Calculated properties

crystal	space group	case	functional	result	experimental value
trigonal CaCo2ZnGe2	P-3m1, No. 164	-	DFT (r2SCAN)	Js 0.16 T; P(EF) 22 %	-
tetragonal Rh9Ir2Cu	P4/mmm, No. 123	-	DFT (r2SCAN)	real part of the dielectric function at 633 nm -35; imaginary permittivity ε″ at 633 nm 34	-
monoclinic Mn2OF2	C2/c, No. 15	-	r²SCAN+U	distance between the nearest manganese and oxygen atoms 2.00 Å; distance between the nearest manganese and fluorine atoms 2.12 Å	-
orthorhombic LiAgSn2Si3As6	I222, No. 23	temperature: 300	Boltzmann equation in PET-MAD, on a structure that the potential relaxed and DFT didn't	relative weight of the Wigner coherence term in κ_lat at room temperature (BTE with an ML interatomic potential) 10.43 %; 4-phonon scattering normalised by total scattering for heat-transporting modes at room temperature (phonon Boltzmann equation, MLFF) 8.9 %; phonon mean-free-path at a normalised accumulated thermal conductivity of 0.5 at room temperature (Peierls–Boltzmann equation, ML interatomic potential) 32.0 nm; a-axis lattice thermal conductivity at room temperature (BTE, machine-learned potential) 1.27 W m-1 K-1; BTE-calculated LTC along the b axis at room temperature using a machine-learning force field (MLFF) 1.48 W m-1 K-1; MLIP-based BTE lattice thermal conductivity along c at room temperature 1.57 W m-1 K-1	-
monoclinic YVW2O8	P2/c, No. 13	-	r²SCAN+U	distance between the nearest tungsten and oxygen atoms 1.85 Å; distance between the nearest vanadium and oxygen atoms 1.94 Å; distance between the nearest yttrium and oxygen atoms 2.16 Å	-
Be5Te3Se2	I-4m2	Se vacancy	hybrid DFT (HSE06)	(+/2+) CTL above the VBM 1.38 eV; (+/2+) CTL below the CBM 1.28 eV; (0/+) CTL above the VBM 1.49 eV; (0/+) CTL below the CBM 1.16 eV	-
cinnabar (HgS)	P3121, No. 152	temperature: 900, bands: hse06, carriers: electrons, doping: 19	strained cells' levels (r²SCAN, without spin-orbit coupling)	electron deformation potential 1.7 eV	-
cubic Ra2PaTiO6	Fm-3m, No. 225	-	DFT (r2SCAN)	convex hull distance ΔE_hull 0.0 meV/atom; cohesive energy 6.50 eV atom⁻¹; mass density 8.78 g cm⁻³; ΔHf (incl. SOC) -3.409 eV atom⁻¹	-
tetragonal Na2RhP2	P4/mbm, No. 127	-	DFT (r2SCAN)	Rh 4d electron count per atom (filled states) 8.4; Rh 4d-band center vs. EF (occupied states) -2.80 eV; P 3p electron count per atom (filled states) 3.8; P 3p-band center vs. EF (occupied states) -3.79 eV	-
monoclinic SnSe	P21/m, No. 11	-	r²SCAN+rVV10 shifted to the HSE06 gap	long-wavelength refractive index 4.09; ion-clamped dielectric constant 16.7; refractive index at a wavelength of 589 nm 5.31; birefringence in the long-wavelength limit 0.477; birefringence (λ = 589 nm) 0.873; absorption threshold for vertical transitions at α = 1 μm⁻¹ 1.18 eV	SnSe (Pnma): electronic permittivity = 16 (single crystal, along c, 295 K, far-infrared reflectance); SnSe (orthorhombic distorted rock salt, Pnma): refractive index = 3.9 (300 K)
FeNi2Rh9	P4/mmm	-	DFT (r2SCAN)	average Bader charge of Fe 0.79 e; average Bader charge of Ni 0.28 e; average Bader charge of Rh -0.15 e	-
hexagonal LaPdBi	P63mc, No. 186	-	r²SCAN+rVV10	volume-normalized absorption cross section of a small nanosphere in water (400–700 nm) 13 μm²/μm³; volume-normalized absorption cross section of a small nanosphere in water (700–1350 nm) 2.0 μm²/μm³	-
Li2CdSnS4	Pmn21	-	hybrid DFT (HSE06)	aa component of the lattice thermal conductivity tensor at room temperature (phonon Boltzmann equation, DFT-HSE06) 8.15 W m-1 K-1; lattice contribution to the thermal conductivity along b at room temperature (Boltzmann transport, HSE06 hybrid functional) 3.53 W m-1 K-1; lattice thermal cond. κ_latt ∥ c (T = 300 K, HSE06, Boltzmann eq.) 6.21 W m-1 K-1; thermal-conductivity-weighted median phonon mean free path at room temperature from HSE06 BTE calculations 97.8 nm; mean phonon thermal conductivity κph at room temperature for isotopically pure material (Boltzmann transport, HSE06) 6.13 W m-1 K-1; relative weight of the four-phonon channel in the scattering of phonons that carry heat, from HSE06-based Boltzmann transport at room temperature 11.5 %	-
cubic MgSc2O4	Fd-3m, No. 227	for T = 600 K	DFT (r2SCAN)	median mean free path Λ of thermal energy carriers 46 nm; median vg (heat carriers) 4.5 km/s; median heat-carrier lifetime 9.2 ps	-
orthorhombic Ca2PtSi	Cmcm, No. 63	-	DFT (r2SCAN)	modulus of elasticity in shear 30 GPa; elastic modulus (E) 79 GPa	-
monoclinic ordered W0.5Mo0.5SSe	C2/m, No. 12	2D sheet, 1 monolayer	r²SCAN+D3(BJ)	cleaving energy 0.43 J/m²	-